formula; space group; system; functional; remark; result; observed
tetragonal CdSn3Te4; P4/mmm; -; HISS; -; calculated electronic band gap 0.00 eV; CdSn3Te4 (rock salt, Fm-3m): optical gap = 0.8 eV (film, 298 K, direct, approximate, optical transmission)
C20H30N8O8; P-1; -; r2SCAN+rVV10; -; "elastic stiffness constant C11 16.3 GPa; elastic stiffness constant C12 11.1 GPa; elastic stiffness constant C13 5.5 GPa; elastic stiffness constant C22 38.7 GPa; elastic stiffness constant C23 5.9 GPa; elastic stiffness constant C33 18.6 GPa"; -
orthorhombic TlHgCl3; Pnma; -; PBE0; -; calculated minimum direct energy gap 4.82 eV; band gap = 2.74 eV (single crystal, 292 K, optical absorption edge)
orthorhombic K2SiP2; Ibam; n-type conduction; r2SCAN with spin–orbit coupling; -; peak thermoelectric power factor per relaxation time at 600 K for a thermopower magnitude of 100 μV/K or more 24 ×10¹⁰ W/(m K² s); -
orthorhombic Mg2Ru5GaB2; Pmc2_1; -; r²SCAN; -; "gallium electric field gradient (V_zz) -2.47 ×10²¹ V/m²; η of the EFG at Ga 0.98; absolute value of the nuclear quadrupole coupling constant of gallium 10.2 MHz; position of the highest-frequency peak in the gallium NQR spectrum 5.87 MHz"; -
monoclinic Pt7Zn3; C2/m; -; r²SCAN; -; "hyperbolic window width 0.00 eV; mean ε2 over 800–2500 nm (interband only, no Drude term) 57"; -
monoclinic W3MoS4Te4; Cm; 2D form, 2-layer slab; HISS; -; calculated electronic band gap 1.77 eV; -
rhombohedral Mg2NiCu3; R-3m; -; r²SCAN; -; electron-phonon resistivity at 300 K 6.7 μΩ·cm; -
melt-quenched amorphous GaGeTeSe (atomic ratio Ga:Ge:Te:Se = 30:25:12:33); -; -; r2SCAN+rVV10; a learned potential made the glass; "vibrational specific heat (harmonic, T = 100 K) 0.213 J/g·K; vibrational specific heat (harmonic, T = 150 K) 0.257 J/g·K; vibrational specific heat (harmonic, T = 200 K) 0.277 J/g·K; vibrational specific heat (harmonic, T = 250 K) 0.288 J/g·K; vibrational specific heat (harmonic, T = 300 K) 0.295 J/g·K; vibrational specific heat (harmonic, T = 400 K) 0.301 J/g·K"; -
CoF2; Pa-3; -; r2SCAN+U; -; constant-volume specific heat capacity at 298 K 0.659 J/g·K; -
L12 ScAl3; -; -; HSE06 with spin–orbit coupling; -; "intrinsic conductivity normalised by the relaxation time τ at room temperature 820 ×10¹⁸ per Ω m s; intrinsic conductivity normalised by the relaxation time τ at 600 K 810 ×10¹⁸ per Ω m s; intrinsic conductivity normalised by the relaxation time τ at 900 K 810 ×10¹⁸ per Ω m s"; -
cubic Zr4Ni2N; Fd-3m; -; r²SCAN; -; "Zr-4d N(E_F) per eV per Zr atom 0.70; Ni-3d N(E_F) per eV per Ni atom 0.49; N-2p N(E_F) per eV per N atom 0.019"; -
Cr4Fe; I4/m; -; MACE-MPA-0 (machine-learned potential); without LO-TO splitting; maximum zone-center phonon frequency (no LO-TO splitting) 277 cm-1; -
rhombohedral C7Si9; R3m; -; DFT-LDA; doubtful: it includes the strain energy of another functional's geometry; enthalpy of formation 0.51 eV/atom; -
Cs2Cd2SSe2; C2/m; +1% biaxial strain in the (100) plane; SevenNet-0+D3(BJ) (machine-learned potential); -; lowest q = 0 optical phonon frequency ν_opt (minus sign if imaginary) 33.52 cm-1; -
orthorhombic Sn7C3; Imm2; -; PET-OMat-S (machine-learned potential); -; lowest q = 0 optical phonon frequency ν_opt (minus sign if imaginary) 24.85 cm-1; -
SrMg2IrGa; P4/mmm; -; r²SCAN; -; "worst-axis ρ_0λ 39.0 ×10⁻¹⁶ Ω m²; degree of spin polarization of the current 20 %"; -
trigonal Ir2Zn; P-3m1; -; r²SCAN; -; enthalpy of formation -0.09 eV/atom; -
rhombohedral Y3In3TiS8; R-3m; -; r2SCAN+rVV10; -; "u_rms,∥c(S, 298 K) 0.107 Å; rms displacement of S perpendicular to c at 298 K 0.095 Å"; -
monoclinic Sr2NiPuO6; P2_1/c; -; r2SCAN+U; -; "occupation n_2p per O atom 4.9; oxygen 2p band centre (filled states only, valence band top at zero) -2.86 eV"; -
monoclinic AgAuI2Cl2; C2/c; -; r2SCAN+rVV10; -; enthalpy of formation -0.36 eV/atom; -
tetragonal AgCd2GaSe4; I-42m; Cd on the Ag site, in the growth limit that most favours this defect; r2SCAN+rVV10 with HSE06 band edges; further charges may be stable; midgap formation energy 0.05 eV; -
monoclinic InAl3STe5; Cm; -; HSE; -; "calculated lowest direct band-gap energy E_dir 1.522 eV; direction-averaged hole mass m_h (harmonic mean) 0.599 m_e"; -
rhombohedral Ag2ReCl6; R-3; -; HSE; without spin-orbit coupling; "HSE06 Fermi surface complexity factor for electrons 1.5; HSE06 conduction-band effective mass in the light-mass direction 2.61 m_e; maximum eigenvalue of the electron effective mass tensor at the HSE06 level 3.02 m_e; HSE06 minimum direct CB1–CB2 splitting near the CBM 0.10 eV; assured electron complexity factor (HSE06) 1.1; assured conduction-band density of states effective mass at the HSE06 level 2.56 m_e"; -